| crystal | symmetry | system | theory | remark | result | measured |
|---|---|---|---|---|---|---|
| Fe2Ni3Al | Cmmm | - | r2SCAN | - | ρ 7.67 g cm⁻³; signed distance to the hull of all other phases (positive above) 51 meV per atom; cohesive energy (E_coh) 4.73 eV/atom; total DOS at the Fermi energy 0.54 per eV per atom | - |
| Ca3P6O6N8 | P-3, No. 147 | n-type carriers | r²SCAN+SOC | - | thermoelectric power at room temperature and a carrier density of 1e+18 cm⁻³ -486 uV/K; thermoelectric power at room temperature and a carrier density of 1e+19 cm⁻³ -292 uV/K; thermoelectric power at room temperature and a carrier density of 1e+20 cm⁻³ -128 uV/K; thermoelectric power at room temperature and a carrier density of 1e+21 cm⁻³ -69 uV/K | - |
| LaNi2Al intermetallic | R-3m, No. 166 | - | r2SCAN | - | g(E_F) 0.65 per eV per atom | - |
| TaLaN2O | Fmm2, No. 42 | - | r2SCAN | - | m_e* 0.40 mₑ | - |
| YBiS3 | P21/m | - | r²SCAN+rVV10 and r²SCAN | - | Frohlich constant for electrons 1.42; stabilisation energy of the electron polaron 49 meV; electron-polaron mass m_pol 0.91 mₑ; Fröhlich α (holes) 1.68; E_b (hole polaron) 57 meV; effective LO phonon energy ħω_LO 34 meV | - |
| CrMn2Pt9 | P4/mmm | - | r2SCAN | - | mean Cr Bader volume 9.3 Å³; mean Mn Bader volume 9.6 Å³; mean Pt Bader volume 16.7 Å³ | - |
| Ga8P3As5 | P2 | neutral As interstitial, 32-atom cell | r2SCAN | - | calculated maximum gap around the Fermi energy 0.507 eV; calculated E_gap (HOMO-LUMO) 0.200 eV | - |
| MgSnCl6 | R-3 | - | PBEsol | - | lowest Γ-point phonon frequency excluding acoustic modes (imaginary reported as negative) 84.83 cm^-1 | - |
| lithium manganese chromium sulfide Li3MnCr2S6 | C2/m, No. 12 | - | r2SCAN | - | V/N 16 A^3/atom | - |
| Y2Rh2Zn intermetallic | C2/c, No. 15 | (100) slab, 9.5 Å slab | HSE12s | - | electronic density of states near the Fermi level (within about 0.2 eV) 0.496 states/eV per atom | - |
| CoNaH2BP2O9 | P2_1/c, No. 14 | - | r²SCAN+U | - | ratio of bulk to shear moduli (K/G) 1.92; longitudinal sound velocity v_L 6.07 km/s; transverse wave speed c_T 3.37 km/s; v_m 3.75 km/s; Debye temperature (Θ_D) 508 K; κ_L,min 1.5 W m⁻¹ K⁻¹ | - |
| zirconium niobium antimonide ZrNb2Sb | Cmcm, No. 63 | - | r2SCAN | - | ε_2 at 3 eV excluding the intraband (Drude) term 18; ε_2 at 5 eV excluding the intraband (Drude) term 12 | - |
| strontium magnesium silver germanide Sr2MgAg3Ge4 | P-4m2, No. 115 | - | r2SCAN | - | number of electrons in occupied 4d states per Ag atom 9.8; E_F-referenced center of mass of the occupied Ag 4d partial DOS -5.16 eV; number of electrons in occupied 4s states per Ge atom 1.7; E_F-referenced center of mass of the occupied Ge 4s partial DOS -8.19 eV; number of electrons in occupied 4p states per Ge atom 3.5; E_F-referenced center of mass of the occupied Ge 4p partial DOS -2.31 eV | - |
| magnesium cadmium selenide Mg3CdSe4 | P-43m, No. 215 | (110) slab, terminated by MgCdSe2 over Mg2Se2, from the bulk band edges | HSE06 | - | valence band maximum below the vacuum level 6.8 eV | - |
| BiSrO2Br | Cmcm, No. 63 | F_O | r²SCAN with HSE06 band edges | further charges may be stable | free-to-bound emission linewidth at room temperature (hole capture in charge state 0) 0.65 eV | - |
| molybdenum hafnium tantalum carbide Mo3Hf2Ta3C8 | P2/m, No. 10 | - | r2SCAN | - | electronic density of states near the Fermi level (within about 0.4 eV) 0.314 states/eV per atom; isotropic shear modulus μ (Hill approximation) 217.2 GPa; E_VRH 530.6 GPa; ν (Hill average) 0.222; polycrystalline P-wave velocity 7.112 km/s; polycrystalline shear wave velocity 4.253 km/s | - |
| (010)-oriented Ga5AsN6 surface | Cmc2_1, No. 36 | - | r²SCAN+rVV10 | - | valence band maximum below the vacuum level 5.7 eV | - |
| quartz (SiO2) | P3_221, No. 154 | (N_O–Mg_Si) defect complex | HSE06 | Mg_Si–N_O can rearrange into a lower defect | pairing energy (energy released on pairing) for Mg_Si^- + N_O^0 -> (Mg_Si-N_O)^- 1.46 eV; pairing energy (energy released on pairing) for Mg_Si^2- + N_O^0 -> (Mg_Si-N_O)^2- -0.24 eV | - |
| K3Mg4Ga4(NO)F24·H2O | P1, No. 1 | - | r2SCAN | - | total magnetic moment per atom 0.0 μ_B/atom | - |
| CdCu2SiSe3S | Cm, No. 8 | - | r2SCAN | - | κ_lat along the a axis at room temperature from the phonon Boltzmann equation in r2SCAN 3.51 W m⁻¹ K⁻¹; lattice thermal cond. κ_latt ∥ b (T = 300 K, r2SCAN, Boltzmann eq.) 3.37 W m⁻¹ K⁻¹; lattice thermal conductivity along the c axis at room temperature (BTE, r2SCAN) 3.15 W m⁻¹ K⁻¹; phonon MFP at 50% of cumulative κ_L at room temperature from the Boltzmann transport equation with r2SCAN 144.3 nm; κ_L (avg., isotopically pure, 300 K, r2SCAN-BTE) 3.30 W m⁻¹ K⁻¹; fractional four-phonon contribution to the inverse lifetime of heat-carrying phonons at room temperature from Boltzmann transport theory at the r2SCAN level 13.4 % | - |
| Mg4KAsP2 | P4/mmm, No. 123 | - | r2SCAN | - | calculated band-gap energy 1.4 eV | - |
| barium strontium titanium oxide Ba7SrTi8O24 | I4mm, No. 107 | - | r2SCAN | - | powder d_eff 12.4 pm/V; maximum second-order NLO coefficient d for co-polarized fundamental and SH waves 14.8 pm/V; Miller coefficient 0.140 pm/V | - |
| lanthanum iridium antimonide LaIrSb2 | P4/nmm, No. 129 | - | BEEF-vdW | - | V/N 25 A^3/atom | - |
| potassium lutetium fluoride KLu2F7 | Cmmm, No. 65 | - | r²SCAN shifted to the HSE06 gap | - | direct optical absorption onset E_onset at 1 μm⁻¹ 8.84 eV; calculated optical absorption onset relative to E_g 0.22 eV; direct optical absorption onset E_onset at 10 μm⁻¹ 10.56 eV; linear absorption coefficient (direct transitions, 589 nm) 0.00 per μm; maximum theoretical PV efficiency for a 0.5-micrometer-thick absorber (direct absorption only) 0.0 % | - |
| calcium cadmium telluride Ca2CdTe3 | P-3m1, No. 164 | lattice fixed to that of Ca2MgTe3 | r²SCAN+D4 | - | static dielectric constant ε_0 17 | - |
| NaVSi2O6 | C2/c | - | r²SCAN+U | - | ratio of bulk to shear moduli (K/G) 1.67; longitudinal sound velocity v_L 8.02 km/s; transverse wave speed c_T 4.63 km/s; v_m 5.14 km/s; Debye temperature (Θ_D) 694 K; κ_L,min 2.0 W m⁻¹ K⁻¹ | - |
| AgSn2TeSe3 | R-3m | neutral Se-on-Ag antisite, 28-atom cell, from the pure elements | PBEsol | - | E_f 0.5 eV | - |
| gadolinium phosphide GdP5 | P2_1/m, No. 11 | calculated at 300 K | r2SCAN | - | size of cubic forces relative to harmonic forces in per cent for classical thermal motion 16; percentage of the inverse lifetime of heat-carrying phonons due to four-phonon collisions 3; coherence contribution to lattice thermal conductivity in percent 1 | - |
| zirconium indium carbide Zr5In2C3 | R-3m, No. 166 | - | r2SCAN | - | V/N 17 A^3/atom | - |
| LaY4Bi5 intermetallic | Immm, No. 71 | - | r²SCAN+rVV10 | - | real part of the relative permittivity at 633 nm 10; imaginary part of the dielectric function at 633 nm 13 | - |
| marokite-type Mn3O4 | - | - | r²SCAN+U | - | total magnetic moment per atom 0.0 μ_B/atom | Mn3O4 (I41/amd): net moment 0.264 μB/atom (the net moment of a spiral magnetic structure, on a single crystal) |
| GeO | Pca21 | electrons | HSE06+SOC | - | max. power factor/τ (T = 300 K) 23 ×10¹⁰ W/(m K² s); max. power factor/τ (T = 600 K) 65 ×10¹⁰ W/(m K² s); max. power factor/τ (T = 900 K) 100 ×10¹⁰ W/(m K² s) | - |